When BaPbF4 (P4/mmm) is calculated with r²SCAN, the ε_misfit on Si(001) (best match with symmetry retained) is 10.1 %, the area of the smallest cell lattice-matched to silicon (001) to within 2% is 74 Å², the in-plane strain for the best simple symmetry-conserving match to the silicon (001) substrate is 10.1 % and the epitaxial strain on Si(001) (best simple match) is 10.1 %.
We ran r²SCAN+rVV10 on C8H24FeN2Se10Sn4 (I-4) and found that its electron DOS effective mass is 0.53 m_e, its effective conduction band density of states (300 K) is 9.7e+18 cm^-3, its energy difference from the first conduction band to the next with the same spin is 0.24 eV, its energy offset to the CBM of the other spin channel is 0.02 eV, its effective mass of holes is 2.7 m_e and its hole DOS mass m_dh is 2.9 m_e.
When GeSbTe3 (R-3) (at 600 K) is calculated with r²SCAN+rVV10, the lattice contribution to the thermal conductivity is 0.90 W/m·K, the isotopically pure lattice thermal conductivity is 0.91 W/m·K, the phonon thermal conductivity for a grain size of 100 nm is 0.74 W/m·K, the lattice component of thermal diffusivity is 0.72 mm²/s, the constant-volume heat capacity is 1.26 MJ/(m³ K) and the heat-capacity-weighted relative anharmonic linewidth (% of phonon frequency) is 5.3.
We ran r²SCAN shifted to the HSE06 gap on PaPuGe2O8 (I-4m2) and found that its n_∞ is 2.14, its electronic part of the relative permittivity (ε_el) is 4.59, its 589 nm refractive index is 2.39, its Δn (long-wavelength limit) is 0.039, its birefringence value (Δn) at λ = 589 nm is 0.139 and its photon energy at which the direct absorption coefficient reaches 1 μm⁻¹ is 1.91 eV.
When Ca2Au3Sn (Pmm2) is calculated with r²SCAN, the calcium 3d density of states at the Fermi energy per eV per calcium atom is 0.31, the gold 5d density of states at the Fermi energy per eV per gold atom is 0.052, the tin 5s density of states at the Fermi energy per eV per tin atom is 0.050 and the tin 5p density of states at the Fermi energy per eV per tin atom is 0.56.
When Si (Cmcm) is measured, the smallest direct gap is 1.39 eV (powder, optical absorption edge) and the band gap is 1.29 eV (powder, optical absorption edge). We ran HSE06 on open-framework Si (Si24) and found that its calculated lowest direct bandgap is 1.09 eV and its calculated SOC-corrected band gap is 1.02 eV.
When Cs3NpPu3Te8 (R-3m) is calculated with r²SCAN+rVV10, the cohesive energy of the solid is 3.94 eV/atom, the D_calc is 6.20 g/cm³ and the formation enthalpy with spin-orbit coupling is -1.351 eV/atom.
We ran r²SCAN on the neutral Ba vacancy (V_Ba) (site 1 of 3) in ordered Ba0.75Ca0.25 (C2/m) (32-site supercell) and found that its DOS near E_F (about ±0.4 eV) is 1.603 states/eV per atom.
We ran r²SCAN on Mg2Pb2SSe3 (P3m1) (remark: without LO-TO splitting) and found that its highest optical phonon frequency at Γ is 322 cm^-1.
When Ba2SnN2 (Cmce) is calculated with r²SCAN, the D(E_F) is 0.066 per eV per atom.
We ran r²SCAN+SOC on the (1 1 0) surface of SrCa2Au (P4mm) (5.3 Å thick film) and found that its work function Φ is 2.61 eV.
We ran r²SCAN+rVV10 on RaGdAgSe3 (Cmcm) and found that its electron DOS effective mass is 0.76 m_e, its effective conduction band density of states (300 K) is 1.7e+19 cm^-3, its energy difference from the first conduction band to the next with the same spin is 0.23 eV, its effective mass of holes is 0.70 m_e, its hole DOS mass m_dh is 0.76 m_e and its N_V (300 K) is 1.7e+19 cm^-3.
We ran HSE06 on KNOF2 (Pnma) and found that its calculated lowest direct bandgap is 5.14 eV and its calculated SOC-corrected band gap is 5.10 eV.
When BaNiO3 (P63mc) (-3% [11-20] uniaxial strain) is calculated with r²SCAN (remark: doubtful; without LO-TO splitting), the highest optical phonon frequency at Γ is 652 cm^-1.
We ran MACE-MPA-0 (machine-learned potential) on ScLu2TaO7 (Cmcm) and found that its G_H is 93.04 GPa, its Young's modulus E in the Hill approximation is 237.3 GPa, its isotropic Poisson ratio (VRH) is 0.275, its aggregate compressional wave velocity V_P is 6.006 km/s, its polycrystalline shear wave velocity is 3.344 km/s and its Debye characteristic temperature from elastic data is 478.0 K.
We ran r²SCAN on La2MgNi4As3 (P-4m2) and found that its D(E_F) is 0.61 per eV per atom.
We ran r²SCAN+U on PbV2(P2O7)2 (P-1) and found that its E above hull is 0.0 meV atom⁻¹, its D_calc is 4.17 g/cm³ and its formation enthalpy with spin-orbit coupling is -2.458 eV/atom.
As measured, Sb2Te3 (R-3m) has a band gap of 0.3 eV (300 K). We ran HSE06 on rhombohedral Sb2Te3 (R-3m) and found that its calculated lowest direct bandgap is 0.43 eV and its calculated SOC-corrected band gap is 0.00 eV.
When Ho3CuGeS7 (P63) is calculated with r²SCAN, the nearest-neighbour Ge–S distance is 2.20 Å, the nearest-neighbour Cu–S distance is 2.22 Å and the nearest-neighbour Ho–S distance is 2.72 Å.
We ran r²SCAN on Zr2Co3Cu (P63/mmc) and found that its mean-field estimate of the ordering temperature is 1090 K, its Curie-Weiss temperature θ_CW is 1090 K and its spin-wave bandwidth is 808 meV.
We ran r²SCAN+rVV10 on ordered Sr0.5Ca0.5P (P-62m) and found that its nearest-neighbour spacing d(P–P) is 2.26 Å, its nearest-neighbour Ca–P distance is 2.93 Å and its nearest-neighbour Sr–P distance is 3.04 Å.
We ran DD-RSH-CAM on a H-for-C substitution (H_C) in B4C (Cm) (2a (0.57, 0, 0.92)) and found that its (+1/0) level relative to the valence band maximum is 0.55 eV, its (+1/0) level's depth below the conduction band minimum is 3.48 eV, its (0/−1) level relative to the valence band maximum is 1.13 eV and its (0/−1) level's depth below the conduction band minimum is 2.89 eV.
When Cs4Mn2PdF12 (I41/amd) is calculated with r²SCAN+U, the mean vibrational wavenumber of the Cs sublattice is 65 cm^-1, the mean vibrational wavenumber of the Mn sublattice is 290 cm^-1, the mean vibrational wavenumber of the Pd sublattice is 179 cm^-1 and the mean vibrational wavenumber of the F sublattice is 265 cm^-1.
When AgRhF4 (Cmmm) is calculated with r²SCAN, the a-axis hole mass m_h,a is 0.96 m_e and the c-axis hole mass m_h,c is 3.3 m_e.